DFT results

We ran r2SCAN+SOC on SrSc<sub>2</sub>O<sub>4</sub> [Ama2, No. 40] and found that its atomic volume is 17.0 Å3/atom.
Experimentally, Hf3N4 (I-43d) has a volume of 10.75 Å³/atom (diffraction). We ran SOGGA11 on Hf<sub>3</sub>N<sub>4</sub> [C2/m, No. 12] and found that its atomic volume is 13.2 Å3/atom.
When CaFe2F10 [Pc] is calculated with r2SCAN+U, the atomic volume is 14.4 Å3/atom.
When BaAgBiTe<sub>3</sub> [P2<sub>1</sub>/m, No. 11] is calculated with r2SCAN+rVV10, the atomic volume is 34.1 Å3/atom.